r²SCAN run on cubic Ba3InN(210) slab [#221] finished: γ_surf = 0.36 J/m^2
r²SCAN run on Ca3CuIn3Ge2 [P-62m] finished: unscreened plasma energy of the conduction electrons = 3.21 eV, unscreened plasma energy (minimum over polarisation directions) = 3.01 eV, first (lowest) plasmon energy = 12.58 eV, solar energy absorption of an opaque layer = 43 %, visible light transmittance of a 10 nm film = 17 %, width of the hyperbolic region = 0.00 eV
HSEsol run on hexagonal Al3Ti4 [#191] finished: calculated electronic band gap = 0.00 eV
r2SCAN+U run on Ag3NiNbO5 [P4mm] finished: E_f = -1.16 eV atom⁻¹
r²SCAN run on tetragonal CdCu2O4(211) slab [#88] (remark: may be polar) finished: γ_surf = 1.36 J/m^2
r2SCAN+rVV10 run on amorphous Hf65Al27Si8 oxide (remark: a learned potential made the glass) finished: mean Born effective charge of aluminum = 3.02 e, mean Born effective charge of hafnium = 4.84 e, mean Born effective charge of oxygen = -2.27 e, mean Born effective charge of silicon = 3.45 e
HSE06 with spin-orbit coupling where it matters, over all directions run on layered hexagonal MgMoN2 finished: electron effective mass = 0.55 m₀
r²SCAN run on tetragonal FeMoTa [#129] finished: ε_2^inter(3 eV) = 22, ε_2^inter(5 eV) = 15
r2SCAN+rVV10 with HSE06 band edges run on KMgF3(100)/TiO2(101) (I41/amd) heterointerface, coincidence cell 2 finished: valence band offset ΔE_v (positive if lower in TiO2) = -2.01 eV, conduction band offset ΔE_c (positive if lower in TiO2) = 4.20 eV
r²SCAN run on orthorhombic ordered YAs0.75Sb0.25 [#65] finished: lowest zone-centre optic mode frequency (negative when imaginary) = 86.80 cm-1
r²SCAN run on orthorhombic In5La6Sn [#65] finished: average atomic basin volume of lanthanum from Bader analysis = 26.3 Å3, average atomic basin volume of indium from Bader analysis = 35.1 Å3, average atomic basin volume of tin from Bader analysis = 38.1 Å3
r²SCAN run on rhombohedral Au3BiInSn [#146] finished: calculated electronic band gap = 0.00 eV
r²SCAN run on monoclinic Ge2Pd8Ti [#12] finished: ε_2^inter(0.5 eV) = 68, ε_2^inter(0.75 eV) = 55, ε_2^inter(1 eV) = 43, ε_2^inter(1.25 eV) = 33, ε_2^inter(1.5 eV) = 33, ε_2^inter(2 eV) = 28
r²SCAN run on orthorhombic Ba2N3V [#64], temperature: 600 K finished: ω at 50% κ_ph accumulation (100 nm grains) = 78 cm-1, ω at 90% κ_ph accumulation (100 nm grains) = 480 cm-1
r²SCAN run on orthorhombic FHoSe [#62] finished: electron DOS mass m_de = 1.0 m₀, electron effective density of states (Nc) at 300 K = 2.6e+19 cm^-3, energy separation between the two lowest conduction bands = 0.00 eV, hole mass = 0.57 m₀, effective hole mass for density of states calculations = 0.70 m₀, VB effective density of states at 300 K = 1.5e+19 cm^-3
r2SCAN+rVV10 run on monoclinic C22H18Br2N2O8 [#12] finished: electron effective mass along [001] = 1.6 m₀
r²SCAN run on rhombohedral ErNaO2 [#166] finished: energy separation between the two highest valence bands = 0.00 eV
HSE06+BSE run on trigonal IKO6Pt [#149] finished: energy of the first bright exciton = 3.241 eV
HSE run on triclinic C7H7KO6S(010) slab [#2], H termination above O, from the bulk band edges finished: CBM depth below vacuum = 2.78 eV
DD-RSH-CAM run on Ba2BiTaO6 [C2/m] finished: calculated electronic band gap = 4.23 eV; vs expt.: Ba2BiTaO6 (R-3): band gap 3.2 eV (film, 40 nm, optical absorption)
LDA+U run on cubic perovskite BaO3V finished: total magnetic moment per atom = 0.20 Bohr magnetons per atom
r²SCAN run on tetragonal CoLa2RaS5 [#140] finished: electron DOS mass m_de = 3.6 m₀, electron effective density of states (Nc) at 300 K = 1.7e+20 cm^-3, gap to the next-higher conduction band in the same spin channel = 0.41 eV, hole mass = 1.8 m₀, effective hole mass for density of states calculations = 3.6 m₀, VB effective density of states at 300 K = 1.7e+20 cm^-3
r2SCAN+rVV10 run on C6H4ClNO3 [P21/c] finished: electron DOS mass m_de = 4.4 m₀, electron effective density of states (Nc) at 300 K = 2.3e+20 cm^-3, energy separation between the two lowest conduction bands = 0.00 eV, hole mass = 3.7 m₀, effective hole mass for density of states calculations = 4.7 m₀, VB effective density of states at 300 K = 2.6e+20 cm^-3
r²SCAN run on orthorhombic GeLi2Te3 [#44] finished: lowest zone-centre optic mode frequency (negative when imaginary) = 26.28 cm-1